First-principles data

formula  symmetry  case  experiment  functional  remark  result
Sn2Ru3Nb2  #160  -  -  HSE06 with spin–orbit coupling  -  undoped Seebeck coefficient (a, 600 K) -209 μV/K; undoped Seebeck coefficient (a, 900 K) -108 μV/K; undoped Seebeck coefficient (c, 600 K) -331 μV/K; undoped Seebeck coefficient (c, 900 K) -245 μV/K
Na2PdO3  C2/m  -  -  r²SCAN  without LO-TO splitting  top optical phonon 554 cm⁻¹
dysprosium orthoferrite  #62  -  static permittivity 24.2 (along b, 2 K, LCR meter at 27 kHz)  r²SCAN+D3, with HSE06's ε∞  -  static permittivity 27.2
Mo2Mn3Si  P63/mmc  (10-10) surface  -  r²SCAN+rVV10  -  work function 4.57 eV